BaMoO4 [I41/amd] by r2SCAN → modulus of rigidity (G) 13.1 GPa, E 36.6 GPa, Poisson coefficient 0.39, ρ 4.30 g/cm3, incompressibility K 54.9 GPa, Ranganathan–Ostoja-Starzewski anisotropy index 29; vs lab value: BaMoO4 (scheelite, I41/a): bulk modulus = 56 GPa (high-pressure synchrotron powder X-ray diffraction); BaMoO4 (tetragonal, I41/a): density = 5.01 g/cm³ (298 K)
Ba2FeF6 [I4/mmm], spin-paired calculation by r2SCAN → calculated bandgap 1.08 eV
SrIn2 [Imma] by r2SCAN → Re(ε) at 633 nm 5.0, imaginary permittivity ε″ at 633 nm 32
Mg2Ge3O8 [C2/m] by DD-r²SCANH with spin-orbit coupling → calculated bandgap 7.01 eV
Ba2Lu2O5(010) slab [Ima2] by r2SCAN → surface energy γ 1.09 J/m²
mullite-type Bi2Al4O9, v_Bi defect by r²SCAN with HSE06 band edges → (2-/3-) thermodynamic transition level above the valence band edge 2.15 eV, (2-/3-) thermodynamic transition level below the conduction band edge 1.94 eV
BaRhAs [P213] by r²SCAN+rVV10 (remark: metallic, and in good metals electrons carry most of the heat) → K/G 3.27, P-wave velocity V_P 4.00 km s⁻¹, v_t 1.86 km s⁻¹, mean acoustic wave velocity 2.10 km s⁻¹, Debye temp. 215 K, κ_min 0.51 W/(m K)
Y3Pt2ZnIn3 [P-62m] by r2SCAN → PDOS(E_F) of yttrium 4d orbitals per eV per atom of Y 0.48, PDOS(E_F) of platinum 5d orbitals per eV per atom of Pt 0.15, PDOS(E_F) of zinc 3d orbitals per eV per atom of Zn 0.008, PDOS(E_F) of indium 5s orbitals per eV per atom of In 0.038, PDOS(E_F) of indium 5p orbitals per eV per atom of In 0.31